Calculations on Ta₅Mn [#123] with SevenNet-l3i5 (machine-learned potential) yield a lowest optical phonon at the zone centre (negative if imaginary) of 50.17 cm⁻¹. Calculations on ordered Sn₀.₅Ge₀.₅ [#51] with DFT (PBEsol) (remark: metallic, and in good metals electrons carry most of the heat; the lattice part leaves out scattering by electrons, so may be too high) yield a lowest optical phonon at the zone centre (negative if imaginary) of 45.44 cm⁻¹, a mean lattice thermal conductivity at 300 K of 16.12 W/(m K) and a mean lattice thermal conductivity at 300 K with a single isotope of each element of 16.91 W/(m K). Calculations on 1T-NbSe2 [P-3m1] (-0.75% uniaxial strain along [1-100]) with r2SCAN+D3(BJ) yield a lowest optical phonon at the zone centre (negative if imaginary) of 151.9 cm⁻¹. With PET-MAD-S 1.6 (machine-learned potential), we obtain for Hg₄SSeTe₂ [#121] a lowest optical phonon at the zone centre (negative if imaginary) of 24.05 cm⁻¹. With DFT (PBEsol), we obtain for AuGaTe₂ [#122] a lowest optical phonon at the zone centre (negative if imaginary) of 23.88 cm⁻¹. Calculations on Cu₂CrS₄ [#111] (-2% biaxial strain in the (001) plane) with DFT-LDA yield a lowest optical phonon at the zone centre (negative if imaginary) of 94.35 cm⁻¹. When MoTe2 (P63/mmc) is measured, the thermal conductivity is 19 W/(m K) (single crystal, in the basal plane, 300 K, beam-offset TDTR) and the thermal conductivity is 2.5 W/(m K) (single crystal, along c, 300 K, TDTR). Calculations on 2H-MoTe₂ [#194] with rev-vdW-DF2 yield a lowest optical phonon at the zone centre (negative if imaginary) of 24.59 cm⁻¹, a mean lattice thermal conductivity at 300 K of 15.89 W/(m K), a lattice thermal conductivity across the c axis at 300 K of 22.50 W/(m K), a lattice thermal conductivity along the c axis at 300 K of 2.683 W/(m K) and a mean lattice thermal conductivity at 300 K with a single isotope of each element of 16.93 W/(m K). With DFT (PBEsol), we obtain for TaTi₂Mo₃ [#139] a lowest optical phonon at the zone centre (negative if imaginary) of 55.63 cm⁻¹. Calculations on ScMnNi4 [F-43m] with DFT (r2SCAN) yield a lowest optical phonon at the zone centre (negative if imaginary) of 119.0 cm⁻¹. Calculations on MgLi₂SiSe₄ [#31] with DFT (r2SCAN) yield a lowest optical phonon at the zone centre (negative if imaginary) of 51.97 cm⁻¹, a mean electronic relative permittivity of 4.450 and a long-wavelength refractive index (mean over directions) of 2.110. Calculations on L10 CoPt [P4/mmm] (+1.2% uniaxial strain along [110]) with MEAM (force field) yield a lowest optical phonon at the zone centre (negative if imaginary) of 172.4 cm⁻¹. With DFT-LDA, we obtain for AlCl₃ [#148] (at 6 GPa) a lowest optical phonon at the zone centre (negative if imaginary) of 142.7 cm⁻¹. With PET-OMAD-S (machine-learned potential), we obtain for ZrNbTi₂Si₄ [#6] a lowest optical phonon at the zone centre (negative if imaginary) of 146.1 cm⁻¹. Calculations on hcp Ni [P63/mmc] (+4.5% shear strain between [1-100] and [11-20]) with DFT (r2SCAN) yield a lowest optical phonon at the zone centre (negative if imaginary) of 101.2 cm⁻¹. With SevenNet-l3i5+D3(BJ) (machine-learned potential), we obtain for Sc₃CuO₆ [#2] a lowest optical phonon at the zone centre (negative if imaginary) of 143.9 cm⁻¹. With GFN1-xTB (tight binding), we obtain for In₂Ga₂AlP₅ [#160] a lowest optical phonon at the zone centre (negative if imaginary) of 37.03 cm⁻¹.